Q: What does DFT (PBEsol) give for CuPt (No. 129) (on the lattice of PtAu)?
A: The (ρλ)_c is 15.41 10⁻¹⁶ Ω m².

Q: What does r2SCAN meta-GGA give for Sn2Zr (No. 70)?
A: The elastic constant C11 is 176 GPa, the elastic constant C12 is 24.7 GPa, the elastic constant C13 is 73.7 GPa, the elastic constant C22 is 185 GPa, the elastic constant C23 is 34.6 GPa and the elastic constant C33 is 248 GPa.

Task: estimate the r²SCAN+rVV10 result for PdSb2(100)/SrPo(100).
Answer: minimum interfacial distance 3.30 Å and interface dipole 0.67 eV

Task: estimate the r2SCAN meta-GGA result for BCoHfRu2 (No. 123).
Answer: bulk modulus B 232 GPa

Task: estimate the r2SCAN meta-GGA result for Ga3Rh2Ru (No. 123).
Answer: electrical resistivity along the a axis at room temperature 9.2 uOhm cm and c-axis resistivity at room temperature 8.4 uOhm cm

Task: estimate the r²SCAN+rVV10 result for ClCrSm8Te13 (No. 36).
Answer: cell volume per atom 29 Å³ per atom
Measurements on it find a volume of 29.10 Å³/atom (153 K, diffraction).

Task: estimate the r2SCAN meta-GGA result for SrSi2-type BaSi2 (+1.2% biaxial strain in the (001) plane).
Answer: cell volume per atom 26 Å³ per atom
In the lab, unstrained BaSi2 (P-3m1) shows a volume of 25.20 Å³/atom (diffraction).

Q: What does r2SCAN meta-GGA give for Al on the La site in glassy lanthanum-aluminum-oxygen (20 at.% La, 20 at.% Al and 60 at.% O) (mean over sites) (remark: the same calculation in HSE06 failed its lab check; a learned potential made the glass)?
A: The ε(+/0) − E_v is 0.22 eV and the ε(0/−) − E_v is 4.07 eV.